Compound; Space group; System; Theory; Remark; Result; experimental value
Ba2P2Se6; P21/c; -; HSE06 hybrid DFT; -; calculated least direct gap 3.23 eV; -
Cr3Sn; Pm-3n; -; r2SCAN meta-GGA; -; energy of formation 0.49 eV per atom; -
Cs2O; No. 14; -; HSE06 hybrid DFT; -; calculated least direct gap 2.39 eV; Cs2O (R-3m): smallest direct gap 2.2 eV (powder, 4.2 K, optical absorption)
HgAs2O6; No. 162; -; HSE06 hybrid DFT; -; "calculated least direct gap 3.44 eV; calculated band gap with spin-orbit coupling 2.54 eV"; -
Se; Pbam; (110) surface, 18.1 Å film; r2SCAN+D4; doubtful; density of states within about 0.2 eV of the Fermi level 0.411 states/eV per atom; -
MoGe; No. 198; -; phonons alone in PBEsol, at 300 K; -; mean free path of electrons at 300 K 1.8 nm; -
TmTl3; No. 221; -; r2SCAN meta-GGA; -; volume 25.9 Å³ per atom; volume 25.22 Å³/atom (diffraction)
Y6TaNbO14; C2/m; -1.5% biaxial strain in the (010) plane; r2SCAN meta-GGA; -; hole mass (harmonic mean over directions) 1.815 m_e; -
KClO3; No. 186; -; GGA-PBE; -; "density 1.73 g/cm³; energy above competing phases 101 meV/atom; cohesive energy 3.03 eV/atom"; KClO3 (P21/m): density 2.3467 g/cm³ (273 K)
Th3GeO4; No. 164; -; r2SCAN meta-GGA; -; net moment 0.00 μB per atom; -
ordered In0.8Ga0.2As; No. 160; -; SevenNet-l3i5 (machine-learned potential); -; "shear modulus (Hill average) 22.26 GPa; Young's modulus (Hill average) 58.08 GPa; elastic constant C11 81.04 GPa; elastic constant C12 34.54 GPa; elastic constant C13 31.88 GPa; elastic constant C33 87.48 GPa"; -
Fe3Ge; No. 221; -; GGA-PBE; -; "lowest plasma frequency of any direction 3.63 eV; highest plasma frequency of any direction 3.63 eV; root-mean-square Fermi velocity 2.93 10⁵ m/s; resistivity times mean free path 11.7 10⁻¹⁶ Ω m²; resistivity times mean free path, along the best axis 11.7 10⁻¹⁶ Ω m²; resistivity times mean free path, along the worst axis 11.7 10⁻¹⁶ Ω m²"; -
B1 MnO; -; start: r²SCAN; G0W0@r2SCAN; -; "band gap by G0W0 from r2SCAN 2.76 eV; least direct gap within one spin by G0W0 from r2SCAN 3.25 eV; splitting of the conduction edge between the spins by G0W0 from r2SCAN 0.00 eV; splitting of the valence edge between the spins by G0W0 from r2SCAN 0.00 eV"; band gap 3.6 eV (298 K)
CaIn2O4; No. 141; La atom occupying a Ca lattice site, substitution level 1/4; GGA-PBE; doubtful: it includes the strain energy of another functional's geometry; substitution energy -0.25 eV; -
Ni3ZnGaSn; No. 187; -; GGA-PBEsol; -; "phonon-limited resistivity at 300 K along the best direction 2.84 μΩ cm; ratio of the highest to the lowest resistivity by direction 8.56; resistivity at 300 K of a square wire 8 nm wide 7.0 μΩ cm"; -
KTa3S6; No. 155; -; r2SCAN+rVV10; -; "density 5.48 g/cm³; energy above competing phases -18 meV/atom; cohesive energy 5.81 eV/atom; states at Fermi level 0.42 per eV per atom"; -